DFT (r2SCAN) predicts that tetragonal BaGa₄ (I4/mmm) has a ħω_p,a of 5.2 eV and an ω_p (E ∥ c) of 3.6 eV.
DFT (r2SCAN) gives orthorhombic ScRhSi (Pnma) a ħω_p,a of 2.1 eV, a Drude plasma frequency along b of 3.1 eV and an ω_p (E ∥ c) of 2.6 eV.
PBEsol + SOC gives hexagonal La₅Sb₃Br (P6₃/mcm) a ħω_p,a of 1.6 eV and an ω_p (E ∥ c) of 3.4 eV.
PBEsol + SOC gives ThCr2Si2-type YIr₂Si₂ a ħΩ_p of 4.3 eV, an rms Fermi velocity of 0.52 ×10⁶ m/s, a Fermi-level density of states g(E_F) summed over spin of 0.42 per eV per atom, an Eliashberg coupling constant λ of 0.32, a transport EPC parameter of 0.33 and an energy below which phonons contribute 50% of the transport coupling constant λ_tr of 17 meV.
DFT (r2SCAN) predicts that orthorhombic NiCuAuZn (Pmmm) has a ħΩ_p of 5.4 eV, an rms Fermi velocity of 0.79 ×10⁶ m/s, a logarithmic average phonon frequency ω_log of 14 meV, a ħω̄_2 of 16 meV, an electron-phonon coupling constant λ times mean square phonon energy of 36 meV² and an energy below which phonons contribute 50% of the EPC constant λ of 14 meV.
DFT (r2SCAN) gives cubic Sc₃TlB (Pm3̄m) a ħΩ_p of 2.9 eV, an rms Fermi velocity of 0.29 ×10⁶ m/s, a Fermi-level density of states g(E_F) summed over spin of 0.79 per eV per atom, an Eliashberg coupling constant λ of 0.60, a transport EPC parameter of 0.63 and an energy below which phonons contribute 50% of the transport coupling constant λ_tr of 19 meV.
DFT (r2SCAN) gives orthorhombic LaAl (Cmcm) a ħΩ_p of 2.5 eV, an rms Fermi velocity of 0.45 ×10⁶ m/s, a logarithmic average phonon frequency ω_log of 12 meV, a ħω̄_2 of 16 meV, an electron-phonon coupling constant λ times mean square phonon energy of 61 meV² and an energy below which phonons contribute 50% of the EPC constant λ of 11 meV.
DFT (r2SCAN) gives orthorhombic LaGe₅ (Immm) a ħω_p,a of 6.9 eV, a Drude plasma frequency along b of 4.6 eV and an ω_p (E ∥ c) of 6.9 eV.
PBEsol + SOC gives hexagonal YHg₃ (P6₃/mmc) a ħΩ_p of 4.8 eV, an rms Fermi velocity of 0.63 ×10⁶ m/s, a Fermi-level density of states g(E_F) summed over spin of 0.50 per eV per atom, an Eliashberg coupling constant λ of 0.62, a transport EPC parameter of 0.63 and an energy below which phonons contribute 50% of the transport coupling constant λ_tr of 6.4 meV.
DFT (r2SCAN) gives C40 TaSi₂ a ħΩ_p of 3.7 eV, an rms Fermi velocity of 0.50 ×10⁶ m/s, a Fermi-level density of states g(E_F) summed over spin of 0.30 per eV per atom, an Eliashberg coupling constant λ of 0.38, a transport EPC parameter of 0.36 and an energy below which phonons contribute 50% of the transport coupling constant λ_tr of 20 meV. Experiment gives it a plasma energy of 2.6 eV (Drude fit to optical constants).
PBEsol + SOC gives CsCl-type IrAl a ħΩ_p of 4.0 eV, an rms Fermi velocity of 0.65 ×10⁶ m/s, a logarithmic average phonon frequency ω_log of 14 meV, a ħω̄_2 of 22 meV, an electron-phonon coupling constant λ times mean square phonon energy of 46 meV² and an energy below which phonons contribute 50% of the EPC constant λ of 15 meV.
PBEsol + SOC predicts that tetragonal LuAu₄ (I4/m) has a ħω_p,a of 4.9 eV and an ω_p (E ∥ c) of 5.0 eV.
PBEsol + SOC gives Y2Ni2Sn (Immm) a ħω_p,a of 3.9 eV, a Drude plasma frequency along b of 3.0 eV and an ω_p (E ∥ c) of 3.8 eV.
DFT (r2SCAN) gives Mg6Cu16Si7-type Zr₆Ni₁₆Ge₇ a ħΩ_p of 1.9 eV, an rms Fermi velocity of 0.20 ×10⁶ m/s, a logarithmic average phonon frequency ω_log of 20 meV, a ħω̄_2 of 22 meV, an electron-phonon coupling constant λ times mean square phonon energy of 110 meV² and an energy below which phonons contribute 50% of the EPC constant λ of 21 meV.
DFT (r2SCAN) predicts that hexagonal Zr₅Sn₃N (P6₃/mcm) has a ħω_p,a of 2.1 eV and an ω_p (E ∥ c) of 3.1 eV.
PBEsol + SOC predicts that Cr3Si-type Nb₃Sb has a ħΩ_p of 2.3 eV, an rms Fermi velocity of 0.34 ×10⁶ m/s, a logarithmic average phonon frequency ω_log of 20 meV, a ħω̄_2 of 22 meV, an electron-phonon coupling constant λ times mean square phonon energy of 140 meV² and an energy below which phonons contribute 50% of the EPC constant λ of 21 meV.
DFT (r2SCAN) gives hexagonal Cu₃Al (P6₃/mmc) a ħΩ_p of 8.2 eV, an rms Fermi velocity of 1.01 ×10⁶ m/s, a Fermi-level density of states g(E_F) summed over spin of 0.31 per eV per atom, an Eliashberg coupling constant λ of 0.27, a transport EPC parameter of 0.27 and an energy below which phonons contribute 50% of the transport coupling constant λ_tr of 18 meV.
PBEsol + SOC predicts that tetragonal TiSb₂ (I4/mcm) has a ħω_p,a of 1.5 eV and an ω_p (E ∥ c) of 1.7 eV.
DFT (r2SCAN) predicts that MnP-type NiSi (Pnma) has a ħΩ_p of 5.4 eV, an rms Fermi velocity of 0.74 ×10⁶ m/s, a logarithmic average phonon frequency ω_log of 24 meV, a ħω̄_2 of 29 meV, an electron-phonon coupling constant λ times mean square phonon energy of 200 meV² and an energy below which phonons contribute 50% of the EPC constant λ of 24 meV. As measured, it has a plasma energy of 3.8 eV (Drude fit to optical constants).
DFT (r2SCAN) predicts that RhGa4Al (I4/mcm) has a ħω_p,a of 3.6 eV and an ω_p (E ∥ c) of 5.0 eV.
DFT (r2SCAN) gives TiRhSi (Pnma) a ħΩ_p of 2.7 eV, an rms Fermi velocity of 0.22 ×10⁶ m/s, a Fermi-level density of states g(E_F) summed over spin of 0.82 per eV per atom, an Eliashberg coupling constant λ of 0.72, a transport EPC parameter of 0.74 and an energy below which phonons contribute 50% of the transport coupling constant λ_tr of 19 meV.
PBEsol + SOC predicts that orthorhombic BaSn (Cmcm) has a ħΩ_p of 1.8 eV, an rms Fermi velocity of 0.38 ×10⁶ m/s, a Fermi-level density of states g(E_F) summed over spin of 0.34 per eV per atom, an Eliashberg coupling constant λ of 0.19, a transport EPC parameter of 0.20 and an energy below which phonons contribute 50% of the transport coupling constant λ_tr of 9.0 meV.
DFT (r2SCAN) predicts that rhombohedral Sn₄As₃ (R3̄m) has a ħΩ_p of 5.0 eV, an rms Fermi velocity of 0.91 ×10⁶ m/s, a Fermi-level density of states g(E_F) summed over spin of 0.29 per eV per atom, an Eliashberg coupling constant λ of 0.48, a transport EPC parameter of 0.50 and an energy below which phonons contribute 50% of the transport coupling constant λ_tr of 12 meV.
DFT (r2SCAN) predicts that orthorhombic LaPtSi₂ (Cmcm) has a ħΩ_p of 4.6 eV, an rms Fermi velocity of 0.71 ×10⁶ m/s, a Fermi-level density of states g(E_F) summed over spin of 0.31 per eV per atom, an Eliashberg coupling constant λ of 0.36, a transport EPC parameter of 0.36 and an energy below which phonons contribute 50% of the transport coupling constant λ_tr of 21 meV.